Computed values

PaCeO4 in R-3m / r²SCAN / mean Bader charge (Ce) 2.18 e / mean Bader charge (Pa) 2.96 e / mean Bader charge (O) -1.28 e
melt-quenched amorphous Ge-S-Se (37 at.% S and 15 at.% Se, balance Ge) / r2SCAN+rVV10 (remark: a learned potential made the glass; its conductivities tend to be high) / Cahill-Pohl minimum thermal conductivity at 300 K 0.42 W/(m K) / Cahill-Pohl minimum thermal conductivity at high temperature 0.44 W/(m K) / longitudinal speed of sound 3.15 km/s / transverse speed of sound 1.77 km/s
Gd3RuO7 in Cmcm / PBEsol / lattice constant a 10.57 Å / lattice constant b 7.242 Å / lattice constant c 7.377 Å / density 8.054 g/cm³ / mean distance to the nearest neighbour 2.079 Å / shortest distance from O to its first shell of neighbours 1.943 Å [measured: a = 10.643, b = 7.345, c = 7.38 Å (diffraction, on the paper's own axes)]
AlHf4C2Sb in P-6m2 / r²SCAN / nearest neighbours (Hf–C) 2.27 Å / nearest neighbours (Hf–Sb) 2.99 Å / nearest neighbours (Hf–Al) 3.00 Å
BaAg2GeTe3S in P1, electrons / r2SCAN + spin-orbit coupling (remark: The undoped crystal's own electrons and holes change the coefficient by 10 μV/K or more up to 10¹⁹ per cm³ at 600 K and up to 10¹⁹ at 900 K, and the second set's often at heavier doping and lower temperature too. Those values hang on the gap, and on giving electrons and holes the same relaxation time. r2SCAN usually makes a gap too narrow. HSE06 gives these bands a gap of 0.65 eV) / highest power factor over relaxation time (with a coefficient of at least 100 microvolt per K, 300 K) 2.8 ×10¹⁰ W/(m K² s) / highest power factor over relaxation time (with a coefficient of at least 100 microvolt per K, 600 K) 7.6 ×10¹⁰ W/(m K² s) / highest power factor over relaxation time (with a coefficient of at least 100 microvolt per K, 900 K) 18 ×10¹⁰ W/(m K² s)
La3MgZn4 in R-3m / r²SCAN (remark: metallic, and in good metals electrons carry most of the heat) / bulk over shear modulus 2.25 / longitudinal sound speed 3.62 km/s / transverse sound speed 1.91 km/s / mean sound speed 2.14 km/s / Debye temperature 219 K / minimum lattice thermal conductivity 0.49 W/(m K)
Cr2MnAg2Se6 in C2/m / r²SCAN / largest spin moment within a sphere 3.43 μB
Bi2RuZr6 in P-62m / r²SCAN (remark: metallic, and in good metals electrons carry most of the heat) / bulk over shear modulus 2.05 / longitudinal sound speed 4.62 km/s / transverse sound speed 2.51 km/s / mean sound speed 2.80 km/s / Debye temperature 295 K / minimum lattice thermal conductivity 0.67 W/(m K)